Simulation summary

r2SCAN+rVV10 with HSE06 band edges run on RuS₂(100)/ZrSe₃(001) finished: valence-band offset (film minus the substrate) = -0.0892 eV, conduction-band offset (film minus the substrate) = 0.713 eV
DFT (r2SCAN) run on HfZr3N (Cm) (remark: metallic, and in good metals electrons carry most of the heat) finished: B/G ratio = 2.11, longitudinal speed of sound = 5.09 km s⁻¹, transverse elastic wave velocity vt = 2.74 km s⁻¹, average elastic wave velocity vm = 3.06 km s⁻¹, Debye temperature θD = 340 K, glass limit of κ_lat = 0.82 W/(m·K)
hybrid DFT (HSE06) run on InSbSe₃ (#12) finished: calculated energy gap = 1.24 eV [observed: InSbSe3 (Pnma): band gap 0.92 eV (optical measurement)]
DFT (r2SCAN) run on Ni5Pt2 (C2/m) finished: magnetic moment = 0.67 μB per atom
DFT (r2SCAN) run on PtCoSi (F-43m) finished: resistivity ρ at 300 K = 4.0 micro-ohm cm
DFT (r2SCAN) run on Ba3In2O6 (I4/mmm), (103) surface, ending in Ba over 2 O finished: E_surf = 0.98 J/m²
PBE0 run on gamma′-trinickel aluminide finished: spin moment per Ni atom = 0.57 μ_B [observed: ordered moment 0.075 μB (cubic Cu3Au type (L1_2), for Ni, magnetisation)]
DFT-PBEsol run on LaYGa₂Al₂ (#164) finished: lowest Γ-point phonon frequency excluding acoustic modes (imaginary reported as negative) = 47.63 cm⁻¹, ρph(300 K) in the ab plane = 31.48 micro-ohm cm, ρc (phonon-limited, 300 K) = 88.89 micro-ohm cm, electron-phonon mass enhancement parameter λ = 0.514, mean free path of electrons at room temperature = 4.536 nm
r2SCAN+rVV10 run on Tl₃CrSb₂Te₆ (#12) finished: band center ε_5s − EF of occupied Sb states = -9.02 eV, electron occupation of the 5p subshell per antimony atom = 2.7, electron occupation of the 5s subshell per tellurium atom = 1.8, band center ε_5s − EF of occupied Te states = -11.38 eV, electron occupation of the 5p subshell per tellurium atom = 4.3, band center ε_5p − EF of occupied Te states = -2.85 eV
r2SCAN+U run on BiWO2 (R-3m) finished: magnetic moment = 0.00 μB per atom
r2SCAN+rVV10 shifted to the HSE06 gap run on C₈H₆BrIN₂O₃ (#2) finished: static refractive index n(0) = 1.90, ion-clamped dielectric constant = 3.63, RI at 589 nm = 2.01, long-wavelength birefringence = 0.499, birefringence (λ = 589 nm) = 0.639, reciprocal dispersive power = 8.3
DFT (r2SCAN) run on BaPrNpO₆ (#163) (remark: 4f levels left out) finished: energy above the hull (EAH) = 106 meV per atom, density = 6.14 g/cm3
r2SCAN+rVV10 run on Sr₆GaN (#12) finished: overall nucleus-to-nucleus thickness of the 2D sheet = 3.70 Å, interlayer d-spacing of the bulk = 5.98 Å, nearest atom-pair distance across the interlayer gap = 4.11 Å
PET-OMat-S (machine-learned potential) run on BaCa2SeO6 (R-3), -1% biaxial strain in the (0001) plane finished: lowest Γ-point phonon frequency excluding acoustic modes (imaginary reported as negative) = 120.9 cm⁻¹
hybrid DFT (HSE06) run on La₃Mn₄CmO₁₂ (#6) finished: max abs(mCm) within atomic spheres = 6.44 μ_B, maximum absolute site-projected moment within Mn spheres = 3.38 μ_B
DFT (r2SCAN) run on Y₂MgPd₄Ga₃ (#115) finished: ⟨V_Bader⟩(Y) = 16.2 Å³, ⟨V_Bader⟩(Mg) = 6.0 Å³, ⟨V_Bader⟩(Pd) = 23.7 Å³, ⟨V_Bader⟩(Ga) = 17.5 Å³
r2SCAN+rVV10 run on ReTe₂Cl₄ (#82) finished: Te–Cl nearest-neighbor distance = 2.36 Å, Re–Cl nearest-neighbor distance = 2.50 Å, Re–Te nearest-neighbor distance = 2.60 Å
DFT (r2SCAN) run on ScCoNi2C (P4/mmm) finished: ⟨q_Bader⟩(Sc) = 1.59 e, ⟨q_Bader⟩(Co) = -0.02 e, ⟨q_Bader⟩(Ni) = -0.17 e, ⟨q_Bader⟩(C) = -1.23 e
hybrid DFT (HSE06) run on AgSeO₄ (#62) finished: maximum absolute site-projected moment within Ag spheres = 0.55 μ_B
DFT (r2SCAN) run on TaIrB₃ (#63) finished: stiffness matrix element C44 = 152 GPa, stiffness matrix element C55 = 155 GPa, stiffness matrix element C66 = 160 GPa
r2SCAN+rVV10 run on amorphous Sn49In34Mg17 oxide (remark: a learned potential made the glass) finished: minimum thermal conductivity at room temperature (Cahill-Pohl model) = 0.94 W/(m·K), Cahill–Pohl κ_min in the high-temperature limit = 1.1 W/(m·K), longitudinal acoustic (LA) sound velocity vLA = 5.14 km s⁻¹, transverse acoustic velocity = 2.65 km s⁻¹
DFT (r2SCAN) run on Sc₂Hf₂Ag (#139) finished: stiffness matrix element C11 = 150 GPa, stiffness matrix element C12 = 30.5 GPa, stiffness matrix element C13 = 63.9 GPa, stiffness matrix element C33 = 128 GPa, stiffness matrix element C44 = 59.3 GPa, stiffness matrix element C66 = 30.6 GPa
PET-OMat-S (machine-learned potential) run on FeSi2 (P4/mmm), -2.4% biaxial strain in the (001) plane finished: lowest Γ-point phonon frequency excluding acoustic modes (imaginary reported as negative) = 226.1 cm⁻¹
DFT (r2SCAN) run on Sc₄GaTe₂Se (#10) finished: interband contribution to ε2 at 0.5 eV = 12, interband contribution to ε2 at 0.75 eV = 16, interband contribution to ε2 at 1 eV = 18, interband contribution to ε2 at 1.25 eV = 16, interband contribution to ε2 at 1.5 eV = 14, interband contribution to ε2 at 2 eV = 9.5
DFT (r2SCAN) run on Na₄LiCl₅ (#12) finished: Li–Cl nearest-neighbor distance = 2.67 Å, Na–Cl nearest-neighbor distance = 2.76 Å
r2SCAN+U run on RbK₃Mn₂F₁₂ (#115) finished: ΔE to next VB (same spin) = 0.00 eV
r2SCAN+U run on FeSn₂V₃(PO₄)₆ (#1) finished: stiffness matrix element C44 = 49.7 GPa, stiffness matrix element C55 = 51.7 GPa, stiffness matrix element C66 = 51.3 GPa, stiffness matrix element C14 = 5.9 GPa, stiffness matrix element C15 = -2.1 GPa, stiffness matrix element C16 = -0.8 GPa
DFT (r2SCAN) run on EuCrAmSnO6 (F-43m), 151Eu Mössbauer spectrum finished: Eu IS vs. EuF₃ = -9.8 mm/s, e²qQ for Eu = 0.14 mm/s, EFG Vzz (Eu) = 0.114 ×10²¹ V/m², ηQ(Eu) = 0.00
DFT (r2SCAN) run on CaCuSb (P63/mmc) finished: volume per atom = 23.4 A^3/atom [observed: volume 23.29 Å³/atom (diffraction)]
evGW@r2SCAN run on Ruddlesden-Popper Ba₂ZrO₄, (001) in-plane biaxial strain of -1.5% finished: calculated minimum direct band gap = 5.363 eV
DFT (r2SCAN) run on TiTaV₂Ge₂ (#99) finished: bulk modulus = 166 GPa
DFT (r2SCAN) run on La3O2N (Fddd) finished: unscreened free-electron (Drude) plasma energy = 5.26 eV, lowest of the three principal unscreened plasma energies = 5.17 eV, first (lowest) plasmon energy = 2.43 eV, width of the transparency window above the plasmon = 0.49 eV, localised surface plasmon Q factor (−ε1/ε2) for 633 nm light = 4.0, solar absorptivity of the opaque material = 30 %